Simulation summary

r2SCAN predicts that Zr6Ge2Si (P-62m) has an electron occupation of the 4d subshell per zirconium atom of 3.1, an occupied Zr 4d band center relative to the Fermi level of -1.49 eV, an electron occupation of the 4s subshell per germanium atom of 1.4, an occupied Ge 4s band center relative to the Fermi level of -8.63 eV, an electron occupation of the 4p subshell per germanium atom of 3.1 and an occupied Ge 4p band center relative to the Fermi level of -2.52 eV. r2SCAN+rVV10 gives Ge4Te3Se (R3m) an electron DOS effective mass of 0.84 mₑ, a Nc at 300 K of 1.9e+19 per cm³, an energy separation between the two lowest conduction bands of 0.24 eV, an effective mass (holes) of 0.20 mₑ, a valence band DOS mass of 0.77 mₑ and a Nv at 300 K of 1.7e+19 per cm³. PET-OMat-S (machine-learned potential) gives Li2PbGeS3Se (Cc) a Voigt–Reuss–Hill shear modulus of 17.46 GPa, an E_Hill of 41.97 GPa, a highest Gamma-point phonon wavenumber of the calculated cell of 377.6 cm^-1, a relative energy vs. the Cm ordering with 50% heteroatomic pairs of 1.081 meV/atom, a Poisson's ratio (Voigt–Reuss–Hill average) of 0.202 and a polycrystalline longitudinal elastic wave velocity vl of 3.277 km/s. r2SCAN predicts that LaBS3O12 (C2/c) has an average net Bader charge per La atom of 2.43 e, an average net Bader charge per B atom of 2.46 e, an average net Bader charge per S atom of 4.12 e and an average net Bader charge per O atom of -1.44 e. HSE06 gives CoPd4In3 (P2/m) (+1.6% biaxial (001) strain at constant perpendicular cell length) a net spin moment of 0.00 μ_B/atom. r2SCAN gives L12 TaCo3 (+1.5% [001]/[110] shear strain) a density of states N(E) averaged over approximately EF ± 0.2 eV of 0.718 states/eV per atom, a mean Fermi velocity ⟨vF⟩ of 2.931 10⁵ m/s, a total energy per atom referenced to zero strain of 1.566 meV/atom and a τ of 2.846 GPa. HSE06 predicts that F on O's site next to Zn on Al's site in alpha-Al2O3 (R-3c) has an Eb for EF at the VBM (positive if bound) of -0.17 eV, an Eb for EF at midgap (positive if bound) of 0.86 eV, an Eb for EF at the CBM (positive if bound) of 0.89 eV and an Eb for neutral defects (positive if bound) of 7.88 eV. r2SCAN+rVV10 predicts that Sr2CuZn (R3m) has a magnitude of e²qQ/h at the Zn site of 15.5 MHz and a frequency of the uppermost Zn NQR line of 4.65 MHz. HSE06+D3 gives a 2D form of vanadium(IV) oxyfluoride (Imm2) (2 layers thick) a cleavage energy Ecl of 0.23 J/m^2. r2SCAN+rVV10 gives hexagonal NdGa2(10-11) on hexagonal LaGa2(10-11) an interfacial work of separation of 2.41 J/m^2, a closest atomic contact across the interface of 2.46 Å and a CPD of 0.249 eV. r2SCAN+rVV10 predicts that Rb2AgNbS4 (Fddd) (at T = 300 K) has a frequency at 50% cumulative lattice thermal conductivity of 29 cm^-1 and a frequency at 90% cumulative lattice thermal conductivity of 113 cm^-1. r2SCAN+rVV10, against HSE06's band edges predicts that a substitutional Se impurity at the I site in AcH2I (P-3m1) has a donor ionisation energy (EC − ED) of 1.97 eV, an EA − EV of 1.54 eV and a depth of the defect's deepest level from the nearer band edge of 1.54 eV. r2SCAN+rVV10 gives ordered LaBiTe0.5Se0.5 (P4mm) a 400–700 nm absorption cross section per volume of a sphere in water in the small-particle limit of 18 μm²/μm³ and a 700–1350 nm absorption cross section per volume of a sphere in water in the small-particle limit of 10 μm²/μm³. r2SCAN+U gives MgMn2Rh2O8 (Imm2) a calculated Eg (direct) of 0.94 eV and a calculated electronic band gap Eg with SOC included of 0.83 eV. r2SCAN+rVV10 predicts that Sr2US4 (Pbam) has a cell volume per atom of 26.6 Å^3/atom. r2SCAN+rVV10 predicts that P-6m2 NbN(10-10) on Fm-3m PbS(100) (remark: this method failed a lab check: work of separation) has an interfacial work of separation of 0.763 J/m^2. r2SCAN+U predicts that BeFeGe2O6 (C2/c) has a hull distance of 50 meV/atom and a calculated density of 4.52 g cm⁻³. r2SCAN gives CaInGa (P-6m2) a lightness in the CIE L*a*b* color space of 86, a CIELAB red-green coordinate a* of -1, a CIE 1976 b* coordinate of 3 and a chroma C* of 3. r2SCAN+rVV10 predicts that LiYUSe4 (Imma) has a maximum spin moment within an atomic sphere of 2.01 Bohr magnetons. r2SCAN gives ZnIn7 (Fm-3m) an electron occupation of the 3d subshell per zinc atom of 10, an occupied Zn 3d band center relative to the Fermi level of -7.34 eV, an electron occupation of the 5s subshell per indium atom of 1.3, an occupied In 5s band center relative to the Fermi level of -4.61 eV, an electron occupation of the 5p subshell per indium atom of 1.8 and an occupied In 5p band center relative to the Fermi level of -3.71 eV. Experiment gives unstrained SiC (P3m1) a volume of 10.34 Å³/atom (diffraction). PET-OMAD-S (machine-learned potential) predicts that 15R-carborundum (R3m) (uniaxially strained by +1.6% along [1-100]) has a cell volume per atom of 10.5 Å^3/atom. HLE16 gives Cu2GaBSe4 (I-4) a directionally averaged hole effective mass (harmonic mean) of 0.580 mₑ. r2SCAN gives NaGaTa(PO4)3 (R3c) a principal EFG component Vzz at the Na site of -0.95 ×10²¹ V/m², a Na-site field-gradient asymmetry parameter of 0.00, a magnitude of e²qQ/h at the Na site of 2.38 MHz, a frequency of the uppermost Na NQR line of 1.19 MHz, a principal EFG component Vzz at the Ga site of 0.20 ×10²¹ V/m² and a Ga-site field-gradient asymmetry parameter of 0.00. optPBE-vdW gives Ba3SrTa2O9 (P63/m) (at 9 GPa) a calculated min. direct gap of 4.051 eV. r2SCAN+D3(BJ) predicts that ZrPtS3Te (P3m1) (+1% biaxial strain in the (0001) plane, other dimensions held) has a lowest optical phonon frequency at Γ (imaginary shown as negative) of 26.76 cm^-1. r2SCAN+rVV10 predicts that Ca4Bi2O (I4/mmm) has a valence-band separation Ev1 − Ev2 of 0.00 eV. r2SCAN+rVV10 predicts that glassy 64.4HfO2-13Nb2O5-22.6TiO2 (mol%) (remark: a learned potential made the glass) has a Born effective charge averaged over Hf atoms of 5.23 e, a Born effective charge averaged over Nb atoms of 5.84 e, a Born effective charge averaged over O atoms of -2.50 e and a Born effective charge averaged over Ti atoms of 4.89 e. r2SCAN predicts that ScMg2Au3 (P4/mmm) has a D(EF) of 0.40 per eV per atom. r2SCAN gives Mg5Ag4Au (P4/mmm) a cell volume per atom of 17.9 Å^3/atom. r2SCAN predicts that ZnP2S6 (C2/c) has a centroid of the Zn-projected phonon DOS of 130 cm^-1, a centroid of the P-projected phonon DOS of 391 cm^-1 and a centroid of the S-projected phonon DOS of 247 cm^-1. HSE06, as a correction to r2SCAN predicts that the (010) surface of Th2B2O7 (P-1) (against: SiC) has a surface IP_HSE06 of 7.47 eV and an E_vac − EC (HSE06) of 1.13 eV. r2SCAN gives HfTa3N6 (P21/m) a bulk modulus of 300 GPa.